- BaSr2F6 [P-3m1]: r2SCAN meta-GGA average volume per atom 17 A^3/atom
- Li3ZrPd4 [Im-3m]: r2SCAN meta-GGA magnetization M 0.0 μB/atom
- CrMn4S5 [I-4, No. 82]: r2SCAN+rVV10 largest site-resolved magnetic moment 4.10 μB, magnetisation μ_0M 0.00 T, FM stabilisation energy against the most favourable competing order -169 meV per magnetic atom
- Sn2Co2CuAg3 [Amm2, No. 38], +3% [100] uniaxial strain: GGA-PBEsol lattice parameter a 4.639 Å, unit-cell parameter b 5.643 Å, unit cell dimension c 9.662 Å, volumetric mass density 9.749 g/cm3, mean nearest-neighbour (NN) spacing 2.644 Å, shortest center-to-vertex distance in the Co coordination polyhedron 2.388 Å
- Np3RaCs4O12 [Amm2, No. 38]: r2SCAN+rVV10 bulk modulus 63 GPa
- NbTa3 [P4/mmm]: PET-MAD-S 1.6 (machine-learned potential) polycrystalline shear modulus in the Voigt-Reuss-Hill approximation 29.40 GPa, modulus of elasticity (Hill average) 81.90 GPa, elastic modulus C11 171.9 GPa, elastic modulus C12 94.20 GPa, elastic modulus C13 114.8 GPa, elastic modulus C33 154.9 GPa
- Li4Sr3Ge2As2 [Immm]: r2SCAN+rVV10 formation energy from the elements -0.9 eV/atom
- SnEu2F6 [I4/mmm, No. 139]: r2SCAN+rVV10 ΔE_Q(¹¹⁹Sn) 0.32 mm/s
- CuAgO2 [C2/m, No. 12]: r2SCAN meta-GGA volumetric mass density 7.03 g/cm3, cohesive energy 3.59 eV/atom, DOS at the Fermi level 0.153 per eV per atom
- β-ThAs2: r2SCAN meta-GGA formation energy from the elements -1.2 eV/atom
- Mg2CaSb2 [P-3m1, No. 164]: DFT-LDA average volume per atom 27 A^3/atom; vs expt.: volume = 28.51 Å³/atom (diffraction)
- Cu2Ca3O4Cl2 [I4/mmm, No. 139], under biaxial strain of +1% in the (001) plane: GGA-PBE average volume per atom 15 A^3/atom
- ZrTe [P63/mmc, No. 194]: r2SCAN meta-GGA shear modulus 53 GPa, E 135 GPa
- RuLaB4 [Cmmm, No. 65]: r2SCAN meta-GGA magnetization M 0.0 μB/atom
- MoWSSe3 [Cm, No. 8], under biaxial strain of -0.8% in the (100) plane: GFN1-xTB (tight binding) (remark: doubtful) m_e* 0.79 m_0
- Rh4SrRbAs4 [Cmmm, No. 65]: r2SCAN meta-GGA magnetization M 0.0 μB/atom
- wurtzite GaN [P63mc, No. 186], under biaxial strain of +0.8% in the (10-10) plane: GW (G0W0 from PBEsol) theoretical min. direct gap 2.692 eV; vs expt.: unstrained GaN (wurtzite, P63mc): band gap = 3.42 eV
- Tb2O2ICl [P4mm, No. 99]: optB86b-vdW (remark: 4f levels left out) theoretical band gap E_g of an isolated single layer 3.59 eV
- Sr2NaSbO [Pmma, No. 51]: G0W0 with spin-orbit coupling theoretical electronic band gap 2.1 eV
- FeSe2 [Pa-3, No. 205], (001) facet, 5.7 Å slab: GGA-PBEsol (remark: doubtful: the gap is so narrow that the bands may be crossed or inverted) theoretical min. direct gap 0.136 eV
- Mo2AlKO8 [P-3m1, No. 164]: r2SCAN meta-GGA formation energy from the elements -2.4 eV/atom
- hexagonal Li3P [P63/mmc], +2% biaxial strain in the (0001) plane: PBEsol+D3 average volume per atom 15 A^3/atom; vs expt.: unstrained Li3P (P63/mmc): volume = 14.63 Å³/atom (167 K, diffraction)
- BiScSe2Te, 2D sheet, two monolayers in the same orientation, tellurium above selenium: PBE+D3(BJ) binding energy per unit area between the two layers 0.260 J/m^2
- ZnNiMn6C2 [Fm-3m, No. 225]: r2SCAN meta-GGA volumetric mass density 6.56 g/cm3, formation energy ΔE_cp relative to the most competing phases 65 meV per atom, cohesive energy 4.15 eV/atom, DOS at the Fermi level 0.50 per eV per atom